Calculated properties

formula & symmetry & system & theory & remark & result & observed \\
\hline
PtMgBa$_{2}$O$_{6}$ & No. 225 & - & DFT-r2SCAN & - & reflectance (450 nm) 8 %; reflectance (550 nm) 7 %; reflectance (633 nm) 16 %; reflectance (650 nm) 21 % & - \\
Ag$_{3}$RbBr$_{4}$ & No. 121 & - & r2SCAN+rVV10 & - & mean Bader basin volume (Rb) 25.8 Å³; mean Bader basin volume (Ag) 23.7 Å³; mean Bader basin volume (Br) 32.8 Å³ & - \\
BaTaO3 & Pm-3m & - & DFT-r2SCAN & - & formation energy -3.18 eV per atom & - \\
ordered Ga$_{0.25}$Al$_{0.75}$N & No. 6 & - & DFT-HSE06 & - & least vertical distance from the electrons' band to the next, near its edge, in HSE06, up to 5 eV 1.82 eV & - \\
InMgF$_{5}$ & No. 15 & - & r2SCAN+rVV10 & - & bulk modulus 95 GPa & - \\
NaGaTeO5 & C2/c & - & DFT-r2SCAN & - & distance to the next valence band 0.24 eV & - \\
Sr$_{6}$CTeCl$_{6}$ & No. 123 & - & PET-OMat-S (machine-learned potential) & - & bulk modulus 27 GPa & - \\
CaAgCl4 & I41md & - & r2SCAN+rVV10 & - & energy above hull 43 meV/atom; cohesive energy 3.42 eV/atom; density 3.06 g/cm³ & - \\
gray antimony (Sb) & - & +3% biaxial strain in (10$\bar{1}$0), no Poisson relaxation & DFT-r2SCAN & without LO-TO splitting & highest zone-center phonon frequency 158 cm⁻¹ & unstrained Sb (A7 (Sb-I), R-3m): highest zone-centre phonon 149.8 cm⁻¹ (300 K, Raman spectroscopy) \\
PdTi$_{3}$O & No. 140 & - & DFT-r2SCAN & - & absorption of a small sphere in water (400 to 700 nm) 15 μm²/μm³; absorption of a small sphere in water (700 to 1350 nm) 5.0 μm²/μm³ & - \\
Cs2HgS2 & Pbam & - & r2SCAN+rVV10 & - & field gradient Vzz (Cs) 8.14 ×10²¹ V/m²; field gradient's asymmetry (Cs) 0.20; quadrupole coupling size (Cs) 0.675 MHz; highest NQR line (Cs) 0.144 MHz; field gradient Vzz (S) 15.9 ×10²¹ V/m²; field gradient's asymmetry (S) 0.02 & - \\
Ag$_{6}$Mg$_{5}$ & No. 71 & - & DFT-r2SCAN & - & mean Bader charge (Mg) 1.53 e; mean Bader charge (Ag) -1.28 e & - \\
AlYTeO$_{6}$ & No. 149 & (2$\bar{1}$$\bar{1}$2)-oriented surface & DFT-r2SCAN & - & surface energy 1.44 J/m² & - \\
MoLaO$_{4}$ & No. 63 & - & r2SCAN+U & - & largest spin moment within a sphere 0.45 μB & - \\
TlSe-type In$_{0.5}$Ga$_{0.5}$Te & No. 140 & tantalum at the indium position (Ta$_{In}$), 1/8 substitution & vdW-DF2 & doubtful: the moment doesn't fit the electron count, so bands are partly filled on this k-mesh & computed gap between filled and empty levels 0.000 eV & - \\
WZnO$_{4}$ & No. 13 & 300 K & DFT-r2SCAN & - & median free path (heat carriers) 12 nm; median speed (heat carriers) 2.6 km/s; median lifetime (heat carriers) 4.9 ps & - \\
RbFeO6Cl & P312 & - & r2SCAN+rVV10 & - & formation energy -0.57 eV per atom & - \\
BiSn$_{2}$Ba$_{8}$ & No. 12 & - & DFT-r2SCAN & - & states at Fermi level with spin-orbit coupling 0.30 per eV per atom & - \\
ordered Mg$_{0.125}$Cd$_{0.875}$Te & No. 216 & - & HSE06+SOC & - & undoped Seebeck coefficient (900 K) -533 μV/K & - \\
Fe$_{2}$K$_{3}$Br$_{8}$ & No. 2 & - & r2SCAN+U+rVV10 & - & largest spin moment within a sphere 3.74 μB & - \\
C8H6N6NiZn & C2/c & - & r2SCAN+rVV10 & - & quadrupole coupling size (Ni) 30.5 MHz; highest NQR line (Ni) 15.2 MHz & - \\
Gd2Co7-type Fe$_{7}$Th$_{2}$ & - & - & DFT-r2SCAN & - & net magnetic moment 1.73 μB per atom & Fe7Th2 (Ce2Ni7 type, P63/mmc): saturation moment per atom 1.07 μB (0 K) \\
CuPd$_{2}$Hf & No. 59 & - & OFR2 & - & density of states within about 0.2 eV of the Fermi level 0.403 states/eV per atom & - \\
Au(111) in contact with quartz-structured GeO$_{2}$(0001) & - & - & r2SCAN+rVV10 & this method failed a lab check: a work of adhesion's change between two substrates & work of separation 0.420 J/m²; work of adhesion (at most twice the metal's surface energy) 0.424 J/m²; contact angle 131 degrees & - \\
Cu$_{4}$BaAs$_{3}$ & No. 123 & - & DFT-r2SCAN & - & unscreened plasma energy of free electrons 4.37 eV; least unscreened plasma energy over polarisations 3.37 eV; lowest plasmon 13.31 eV; plasmonic quality −ε1/ε2 at 633 nm 0.55; sunlight absorbed by an opaque piece 48 %; daylight through a 10 nm film 62 % & - \\
Hf3Pd3Al2 & P63/mcm & - & DFT-r2SCAN & - & states at the Fermi level 0.50 per eV per atom & - \\
tetragonal PdHg(101) on orthorhombic GeAsSe(001) & - & - & r2SCAN+rVV10 & this method failed a lab check: work of separation & work of separation 0.65 J/m² & - \\
C$_{46}$H$_{26}$Cl$_{6}$ & No. 2 & - & r2SCAN+rVV10 & - & formation energy 0.00 eV per atom & - \\
Ti$_{3}$O$_{8}$Se & No. 1 & holes & HSE06+SOC & - & highest power factor over relaxation time (300 K) 12 ×10¹⁰ W/(m K² s); highest power factor over relaxation time (600 K) 17 ×10¹⁰ W/(m K² s); highest power factor over relaxation time (900 K) 17 ×10¹⁰ W/(m K² s) & - \\
Nb$_{2}$BaRb$_{2}$O$_{7}$ & No. 12 & - & DFT-r2SCAN & - & electron density of states mass 1.4 m_e; effective density of conduction states at 300 K 4e+19 per cm³; distance to the next conduction band 0.06 eV; hole mass 3.9 m_e; hole density of states mass 6.7 m_e; effective density of valence states at 300 K 4.3e+20 per cm³ & - \\
InCaN & - & thin film exposing the (100) face, ca. 11 Å thick, in the ordered crystal's own setting, outermost In sites occupied by Ag & DFT-r2SCAN & - & work function 3.37 eV & - \\
AgTl$_{2}$F$_{7}$ & No. 65 & - & DFT-r2SCAN & - & energy above hull 71 meV/atom; cohesive energy 3.10 eV/atom; density 6.83 g/cm³; formation energy with spin-orbit coupling -1.751 eV/atom & - \\